Computed values

compound, symmetry, system, measured, functional, calculated band gap [eV]
Sr2MnZnO2Se2, Cm, -, -, HSEsol, 2.72
YTaN2O, C2/m, -, "YTaN2O (alloy, Pnma): band gap = 2.1 eV (diffuse reflectance)", DFT-LDA, 0.72
SrCa2S3, P-3m1, -, -, r2SCAN meta-GGA, 2.81
BaCu2As2, P4/nmm, strained +3.6% in shear between [001] and [100], -, HSE03, 0.00
K2CdSnBi2, P3m1, using the K2PbSnBi2 cell parameters, -, optB86b-vdW, 0.00
Cr3FeAs4, P2/m, -, -, r2SCAN meta-GGA, 0.00
GeSb2I2, R-3m, -, -, HSE06+D3, 0.82
FeAgO4, I-4, -, -, MN15-L, 0.00
MgMn4S6, P-1, -, -, HSE06 hybrid DFT, 0.42
CdZn4O5, Cc, -, -, r2SCAN meta-GGA, 0.88
Sc6Zr2Ag, -, "slab model of the (10-10) surface, ≈15-Å-thick layer with the outermost Sc substituted by Y, indices in the ordered crystal's lattice basis", -, HSEsol, 0.00
NbMoS2Se2, Cm, "2D slab, 1 ML", -, HSE06+D3(BJ), 0.00